Calculated properties

Task: estimate the r2SCAN+rVV10 result for Sb19Te47S34 glass (remark: a learned potential made the glass; this method failed its lab check; its conductivities tend to be low).
Answer: Allen–Feldman thermal conductivity κAF at T = 100 K 0.138 W/(m·K), Allen–Feldman thermal conductivity κAF at T = 150 K 0.145 W/(m·K), Allen–Feldman thermal conductivity κAF at T = 200 K 0.148 W/(m·K), Allen–Feldman thermal conductivity κAF at T = 250 K 0.150 W/(m·K), Allen–Feldman thermal conductivity κAF at T = 400 K 0.152 W/(m·K) and Allen–Feldman thermal conductivity κAF at T = 500 K 0.152 W/(m·K)

Q: What does r²SCAN give for L12 PdCu3 (311) (6.6 Å thick film) (remark: doubtful)?
A: The density of electronic states g(E) within roughly 0.2 eV on either side of the Fermi level is 0.341 states/eV per atom.

Task: estimate the rVV10 result for Ga5B3N7As (P3m1).
Answer: density of electronic states g(E) within roughly 0.4 eV on either side of the Fermi level 0.110 states/eV per atom

Q: What does r²SCAN give for tetragonal La2Pt3Ga4Sn (P-4m2)?
A: The computed band gap Eg is 0.00 eV.

Q: What does r2SCAN+rVV10 give for monoclinic Cs3La2DyS6 (C2/m) (remark: 4f levels left out)?
A: The computed minimum direct band gap is 2.80 eV.

Task: estimate the HSE06+D3 result for W4Mo5Se6S36 (P3).
Answer: net magnetization 0.00 μB/atom

Q: What does r²SCAN give for monoclinic La8Fe4Ti4GeAsP2N12 (Pm)?
A: The volume per atom is 15.8 Å³/atom.

Task: estimate the r2SCAN+rVV10 result for monoclinic Sb3O4F (Cc).
Answer: energy above the convex hull 30 meV/atom, cohesive energy of the solid 4.19 eV atom⁻¹, mass density 5.49 g cm⁻³ and E_form (SOC) -1.591 eV atom⁻¹

Q: What does r2SCAN+rVV10 give for monoclinic BiSe2 (C2/m)?
A: The root-mean-square displacement of bismuth atoms along a at 298 K is 0.131 Å, the rms displacement of Bi along the b axis at 298 K is 0.125 Å, the rms vibrational amplitude of bismuth in the c direction at 298 K is 0.159 Å, the root-mean-square displacement of selenium atoms along a at 298 K is 0.140 Å, the rms displacement of Se along the b axis at 298 K is 0.122 Å and the rms vibrational amplitude of selenium in the c direction at 298 K is 0.128 Å.

Task: estimate the r2SCAN+U result for Fe(SO4)2 (P1).
Answer: Pugh's ductility index (B/G) 1.48, longitudinal elastic wave velocity (vl) 4.63 km s⁻¹, shear-wave speed cs 2.76 km s⁻¹, Debye sound velocity vD 3.06 km s⁻¹, Debye temperature 384 K and theoretical minimum κL 1.0 W/(m·K)

Q: What does r²SCAN give for tetragonal Pt9GaAl2 (P4/mmm)?
A: The total DOS at the Fermi energy calculated with SOC is 0.64 per eV per atom.

Task: estimate the r²SCAN result for tetragonal Pd5PtAg4 (P4/mmm) (remark: metallic, and in good metals electrons carry most of the heat).
Answer: Pugh's ductility index (B/G) 3.13, longitudinal elastic wave velocity (vl) 4.23 km s⁻¹, shear-wave speed cs 2.00 km s⁻¹, Debye sound velocity vD 2.25 km s⁻¹, Debye temperature 267 K and theoretical minimum κL 0.73 W/(m·K)

Task: estimate the r2SCAN+rVV10 result for tetragonal AcSbOSe2 (P4/nmm).
Answer: number of electrons in occupied 6d states per Ac atom 1.2, Ac 6d-band center vs. VBM (occupied states) -2.92 eV, number of electrons in occupied 5f states per Ac atom 0.4, Ac 5f-band center vs. VBM (occupied states) -2.28 eV, number of electrons in occupied 5s states per Sb atom 1.9 and Sb 5s-band center vs. VBM (occupied states) -8.84 eV

Q: What does r2SCAN+rVV10 give for rhombohedral RhSiTe3 (R-3)?
A: The nearest-neighbour Si–Si distance is 2.27 Å, the shortest Si–Te bond length is 2.54 Å and the shortest Rh–Te bond length is 2.68 Å.

Q: What does r2SCAN+rVV10 give for RbLa2Br6 (C2/m)?
A: The electron effective mass along the a axis is 0.19 m_e and the electron effective mass along b is 2.6 m_e.

Task: estimate the r2SCAN+rVV10 with HSE06 band edges result for interstitial H in DyPSe3S (P-1) (in the growth that favours it most) (remark: further charges may be stable).
Answer: defect formation energy of the +1 charge state for EF at the valence band edge 0.11 eV, defect formation energy of the 0 charge state for EF at the valence band edge 1.71 eV and defect formation energy of the -1 charge state for EF at the valence band edge 3.19 eV

When CsSmGeSe4 (P212121) is measured, the volume is 31.04 Å³/atom (298 K, diffraction).
Task: estimate the rev-vdW-DF2 result for orthorhombic CsSmGeSe4 (P212121).
Answer: volume per atom 31.1 Å³/atom

Q: What does r²SCAN give for LuYO2(O2) (Cm)?
A: The static dielectric constant ε0 is 11.0.

Q: What does r2SCAN+rVV10 give for trigonal Bi4As2S3 (P-3m1)?
A: The formation energy from the elements is -0.23 eV atom⁻¹.

In the lab, WO3 (phase not stated) shows a band gap of 2.8 eV (orthorhombic).
Task: estimate the r2SCAN+SOC result for orthorhombic WO3 (Pbcn).
Answer: computed band gap Eg 1.84 eV

Q: What does r²SCAN give for trigonal SrGaGe2 (P-3m1)?
A: The unscreened plasma frequency is 1.98 eV, the Fermi velocity vF (rms) is 5.33 ×10⁵ m/s, the ρλ is 73.3 ×10⁻¹⁶ Ω m², the smallest principal plasma frequency is 1.42 eV, the largest principal value of ωp is 2.20 eV and the best-axis ρλ is 59.6 ×10⁻¹⁶ Ω m².

Task: estimate the SevenNet-l3i5 (machine-learned potential) result for orthorhombic Hf2PdC (Cmcm).
Answer: GH 31.49 GPa, modulus of elasticity (Hill average) 88.64 GPa, Voigt-Reuss-Hill Poisson ratio ν_VRH 0.407, isotropic aggregate VP 3.998 km s⁻¹, speed of sound (shear waves, polycrystal) 1.579 km s⁻¹ and Debye characteristic temperature from elastic data 213.1 K

Q: What does MACE-MPA-0 (machine-learned potential) give for tetragonal FePd2Cu (P4/mmm) (+1.5% strain along [001], no Poisson relaxation) (remark: without LO-TO splitting)?
A: The highest Γ-point phonon frequency is 214 cm⁻¹.

Q: What does r2SCAN+U+rVV10 give for monoclinic K2SrMnCl6 (P21/c)?
A: The number of electrons in occupied 3p states per K atom is 6.0, the K 3p-band center vs. VBM (occupied states) is -11.81 eV, the number of electrons in occupied 3d states per Mn atom is 5.2, the Mn 3d-band center vs. VBM (occupied states) is -2.49 eV, the number of electrons in occupied 3p states per Cl atom is 5.8 and the Cl 3p-band center vs. VBM (occupied states) is -1.79 eV.

Q: What does r²SCAN give for tetragonal LaCuIn2 (I4/mmm)?
A: The lightness in the CIE L*a*b* color space is 85, the color coordinate a* is -2, the yellowness (b*) is 6 and the CIELAB chroma C* is 6.

Task: estimate the GGA-PBEsol result for L12 FeNi3.
Answer: bulk resistivity at room temperature 2.0 uOhm cm

Q: What does r²SCAN give for tetragonal MoPt12Al3 (P4/mmm)?
A: The mean Bader charge on molybdenum atoms is 1.29 e, the mean Bader charge on platinum atoms is -0.64 e and the mean Bader charge on aluminum atoms is 2.13 e.

Q: What does PBEsol+DMFT give for orthorhombic TiAuZnGa (Pmmm)?
A: The max. long-lived d moment (PM state) is 0.237 Bohr magnetons and the largest equal-time local magnetic moment of any d shell is 1.699 Bohr magnetons.

Task: estimate the r²SCAN result for hexagonal Co3Ni (P63/mmc).
Answer: largest atomic magnetic moment 1.94 Bohr magnetons, μ0M 1.665 T, unsigned degree of spin polarisation at EF 48 % and E(lowest non-FM order) − E(FM) 122 meV per magnetic atom

Q: What does r2SCAN, of the electrons alone, at long wavelengths give for trigonal BiGaTeO6 (P-31c)?
A: The birefringence Δn is 0.011 and the refractive index is 2.158.

Q: What does r²SCAN give for recoil-free γ-ray resonance absorption by ruthenium-99 in monoclinic Sc3RuSi3 (C2/m)?
A: The isomeric shift of ruthenium referred to Ru metal is -0.19 mm/s, the electric quadrupole interaction parameter eQV_zz for ruthenium is -0.25 mm/s, the ruthenium electric field gradient (Vzz) is -3.17 ×10²¹ V/m² and the Ru-site field-gradient asymmetry parameter is 0.69.

Q: What does r²SCAN give for recoil-free γ-ray resonance absorption by osmium-189 in tetragonal LaGdOs2P2O2 (P4mm)?
A: The δ(Os) relative to the ¹⁸⁹Ir source is 0.50 mm/s.